Computed values

| Compound | Symmetry | System | Functional | Remark | Result | expt. |
|---|---|---|---|---|---|---|
| Al<sub>6</sub>CaLi | Fm-3m, #225 | - | DFT-r2SCAN | - | density 2.41 g/cm³; energy above competing phases 107 meV/atom; cohesive energy 3.23 eV/atom; states at Fermi level 0.27 per eV per atom | - |
| VZnLiS<sub>4</sub>(123) surface | I-4, #82 | - | r2SCAN+rVV10 | perhaps lowered by a distortion | surface energy 0.43 J/m² | - |
| omeiite (OsAs<sub>2</sub>) | Pnnm, #58 | - | DFT-r2SCAN | - | magnetic moment 0.00 μB per atom | - |
| 4H-Ag | P63/mmc | - | SCC-DFTB (tight binding) | - | volume 19.3 Å³ per atom | volume = 18.04 Å³/atom (diffraction) |
| Tc<sub>7</sub>MoZr<sub>2</sub>Sc<sub>2</sub> | R3m, #160 | pair: Mo Tc | a learned potential | - | cost of the cheapest exchange of two atoms by a learned potential, in cells that it relaxed and DFT didn't -0.01 eV; height of the lowest other order in the smallest cells, or in any if it lies clearly below the crystal, by a learned potential, in cells that it relaxed and DFT didn't 0.0 meV per atom | - |
| LiFe<sub>3</sub> | Pm-3m, #221 | - | DFT (LDA) | - | density of states within about 0.2 eV of the Fermi level 0.758 states/eV per atom; mean Fermi velocity 3.247 10⁵ m/s; spin polarisation near the Fermi level -1.29 %; shear modulus (Hill average) 62.02 GPa; Young's modulus (Hill average) 166.5 GPa; elastic constant C11 201.9 GPa | - |
| CsRbPdC2 | P3m1 | - | DFT-HSE06 | - | calculated band gap 2.52 eV | - |
| Rh2P | Fm-3m | - | DFT-PBEsol | - | elastic constant C44 55.39 GPa; Poisson's ratio (Hill average) 0.333; longitudinal speed of sound in a polycrystal 6.351 km/s; transverse speed of sound in a polycrystal 3.178 km/s; elastic Debye temperature 442.9 K | - |
| ScLaSbF | I4/mmm, #139 | - | r2SCAN+rVV10 | - | volume 22.5 Å³ per atom | - |
| TlNaO<sub>2</sub> | R-3m, #166 | - | DFT-PBEsol | - | lowest optical phonon at the zone centre (negative if imaginary) 132.3 cm⁻¹; mean lattice thermal conductivity at 300 K 5.386 W/(m K); lattice thermal conductivity across the c axis at 300 K 6.292 W/(m K); lattice thermal conductivity along the c axis at 300 K 3.574 W/(m K); mean lattice thermal conductivity at 300 K with a single isotope of each element 5.392 W/(m K) | - |
| ZrNF | R-3m, #166 | - | r2SCAN+D4 | - | static dielectric constant 21.1 | - |
| Zn<sub>4</sub>CuTe<sub>4</sub>Br | Cm, #8 | - | r2SCAN+rVV10 | - | density 5.60 g/cm³; energy above competing phases 57 meV/atom; cohesive energy 2.71 eV/atom | - |
| Nb<sub>3</sub>ScC<sub>4</sub> | Pm-3m, #221 | - | DFT-r2SCAN | - | magnetic moment 0.00 μB per atom | - |
| ordered Ba<sub>0.5</sub>Sr<sub>0.5</sub>O | P4/mmm, #123 | - | DFT-r2SCAN | - | density 5.51 g/cm³; energy above competing phases 28 meV/atom; cohesive energy 5.22 eV/atom | - |
| Cr<sub>2</sub>MoSi<sub>6</sub> | C222, #21 | -0.8% biaxial strain in the (001) plane | PET-OMAD-S+D3(BJ) (machine-learned potential) | - | energy relative to the unstrained cell 2.145 meV/atom; mean in-plane stress, positive in tension -3.713 GPa | - |
| GaScYN<sub>3</sub> | P3m1, #156 | on the lattice of YScInN3 | WC | - | hole mass (harmonic mean over directions) 0.593 m_e | - |